Calculated properties

r²SCAN+rVV10 gives orthorhombic PdPtSr2 [Amm2, no. 38] a volume of 26.1 Å³ per atom. MACE-MPA-0 (machine-learned potential) predicts that trigonal RhSn4 [P3_121, no. 152] has a volume of 23.5 Å³ per atom. PET-OMat-S (machine-learned potential) gives tetragonal AlPS4 [I-4, no. 82] (+0.5% biaxial strain in the (001) plane) a volume of 23.8 Å³ per atom. When unstrained AlPS4 (P222) is measured, the volume is 23.99 Å³/atom (diffraction). AM05 predicts that orthorhombic N4NbTiW2 [Amm2, no. 38] has a volume of 10.0 Å³ per atom. DFT-r2SCAN predicts that monoclinic AlGaO3 has a volume of 9.8 Å³ per atom. DFT (LDA) gives tetragonal ordered Cs0.5Li0.5Cl [P4/nmm, no. 129] a volume of 25.8 Å³ per atom. DFT-r2SCAN predicts that tetragonal BiCu2O4 [I4_1/a, no. 88] has a volume of 11.6 Å³ per atom. DFT-PBEsol gives monoclinic AlInN6Sc4 [C2/m, no. 12] a volume of 10.9 Å³ per atom.